DFT results

Compound; Space group; System; measured; Method; Remark; Volume [Å³/atom]
CSi3; Cm; -; -; DFT (r2SCAN); -; 14.5
N; P63/mmc, hexagonal; -; -; HSE06+D3; doubtful: two programs disagree under rev-vdW-DF2; 21.6
O4SiSn; Pmmm, orthorhombic; -; -; r2SCAN+D3(BJ)-ATM; -; 10.0
CoAgZn2 intermetallic; P4/mmm, tetragonal; -; -; DFT (r2SCAN); -; 13.7
neptunium silicide (NpSi3); P4/mmm, tetragonal; -; -; hybrid DFT (HSE06); -; 16.8
lanthanum boride (LaB4); P4/mbm, tetragonal; -; volume 11.21 Å³/atom (diffraction); MS2; -; 11.0
MnZn6; Fm-3m; -; -; DFT (r2SCAN); -; 15.0
AgNaRb2Se4Ti; C222, orthorhombic; at 8 GPa; -; DFT (PBEsol); -; 24.0
galena (PbS); -; -0.5% uniaxial strain along [110]; unstrained PbS (Fm-3m): volume 25.98 Å³/atom (200 K, diffraction); DFT-LDA; -; 25.0
B2NP; Pmn21, orthorhombic; at 3 GPa; -; DFT (r2SCAN); -; 8.5
LaZr2Ir2 intermetallic; I4/mmm, tetragonal; at 2 GPa; -; DFT (PBEsol); -; 21.9
TmRuGa3; Pm-3m; -; volume 17.09 Å³/atom (diffraction); DFT (r2SCAN); -; 16.9